Simulation summary

[DFT-r2SCAN] C₁₂H₈N₂O₄S₂ (#15): band gap E_g neglecting spin-orbit coupling (r2SCAN) = 2.38 eV
[DFT-r2SCAN] KV₂SbO₈ (#12): band gap E_g neglecting spin-orbit coupling (r2SCAN) = 3.17 eV
[DFT-r2SCAN] Na₂MgH₄ (#142): band gap E_g neglecting spin-orbit coupling (r2SCAN) = 4.11 eV
[DFT-r2SCAN] Na₃TiCl₇ (#8): band gap E_g neglecting spin-orbit coupling (r2SCAN) = 1.65 eV
[DFT-r2SCAN] Mg₂SnCl₆ (#162): band gap E_g neglecting spin-orbit coupling (r2SCAN) = 3.89 eV
[DFT-r2SCAN] Sr2ZnBiAs (Cmc21): band gap E_g neglecting spin-orbit coupling (r2SCAN) = 0.36 eV
[DFT-r2SCAN] FrPbF₃ (#161): band gap E_g neglecting spin-orbit coupling (r2SCAN) = 3.82 eV
[DFT-r2SCAN] GaH2P3O10·2H2O (P2/c): band gap E_g neglecting spin-orbit coupling (r2SCAN) = 6.23 eV
[DFT-r2SCAN] LaGaOS₂ (#29): band gap E_g neglecting spin-orbit coupling (r2SCAN) = 2.88 eV; vs lab value: LaGaOS2 (Pbcm): band gap = 3.0 eV (diffuse reflectance)
[DFT-r2SCAN] Au₄AtCl₃ (#35): band gap E_g neglecting spin-orbit coupling (r2SCAN) = 1.45 eV
[DFT-r2SCAN] RaAuO₂ (#12): band gap E_g neglecting spin-orbit coupling (r2SCAN) = 1.26 eV
[DFT-r2SCAN] Sr₃SiO₅ (#140): band gap E_g neglecting spin-orbit coupling (r2SCAN) = 4.65 eV
[DFT-r2SCAN] Ba₃Ga(BO₃)₃ (#148): band gap E_g neglecting spin-orbit coupling (r2SCAN) = 4.77 eV
[DFT-r2SCAN] Li₂RaSe₂ (#139): band gap E_g neglecting spin-orbit coupling (r2SCAN) = 2.42 eV
[DFT-r2SCAN] SrRhIrP₂ (#154): band gap E_g neglecting spin-orbit coupling (r2SCAN) = 0.38 eV
[DFT-r2SCAN] Ca5As4 (Cmce): band gap E_g neglecting spin-orbit coupling (r2SCAN) = 0.48 eV